Simulation summary

Boltzmann equation in r2SCAN+rVV10 gives LaY3Se6 (P21/m) a ratio of coherence conductivity κc to total lattice thermal conductivity κL at 300 K (BTE with the r2SCAN functional) of 8.84 %, a max-to-min anisotropy ratio of the phonon thermal conductivity at 300 K from r²SCAN BTE calculations of 1.87, a worst-direction phonon thermal conductivity kph at 300 K (Boltzmann transport, r2SCAN) of 1.87 W/m·K, an average relative linewidth ⟨Γ/ω⟩ at 300 K from the r2SCAN phonon Boltzmann equation of 1.20 % and a r2SCAN BTE lattice thermal conductivity at 300 K, averaged over x, y and z of 2.58 W/m·K.
Boltzmann equation in r2SCAN predicts that RbYTe2 (P63/mmc) has a ratio of coherence conductivity κc to total lattice thermal conductivity κL at 300 K (BTE with the r2SCAN functional) of 3.45 %, a max-to-min anisotropy ratio of the phonon thermal conductivity at 300 K from r²SCAN BTE calculations of 1.89, a worst-direction phonon thermal conductivity kph at 300 K (Boltzmann transport, r2SCAN) of 1.48 W/m·K, an average relative linewidth ⟨Γ/ω⟩ at 300 K from the r2SCAN phonon Boltzmann equation of 1.51 % and a r²SCAN-calculated mean κph at 300 K of 2.36 W/m·K.
Boltzmann equation in r2SCAN+rVV10 gives tetragonal Ag₂CdSiTe₄ (I4̄, tetragonal) a ratio of coherence conductivity κc to total lattice thermal conductivity κL at 300 K (BTE with the r2SCAN functional) of 13.69 %, a max-to-min anisotropy ratio of the phonon thermal conductivity at 300 K from r²SCAN BTE calculations of 1.10, a worst-direction phonon thermal conductivity kph at 300 K (Boltzmann transport, r2SCAN) of 0.70 W/m·K, an average relative linewidth ⟨Γ/ω⟩ at 300 K from the r2SCAN phonon Boltzmann equation of 5.36 % and an isotropically averaged lattice contribution to the thermal conductivity at 300 K (vdW-corrected r2SCAN) of 0.74 W/m·K.
Boltzmann equation in r2SCAN predicts that LaPO4 (P21/c) has a ratio of coherence conductivity κc to total lattice thermal conductivity κL at 300 K (BTE with the r2SCAN functional) of 9.15 %, a max-to-min anisotropy ratio of the phonon thermal conductivity at 300 K from r²SCAN BTE calculations of 1.53, a worst-direction phonon thermal conductivity kph at 300 K (Boltzmann transport, r2SCAN) of 2.84 W/m·K, a mode-averaged phonon linewidth normalized by frequency at 300 K with the r2SCAN meta-GGA of 1.7 % and a r²SCAN-calculated mean κph at 300 K of 3.45 W/m·K. Experiment gives it a thermal conductivity of 3.61 W/(m K) (polycrystal, 298 K, from thermal diffusivity).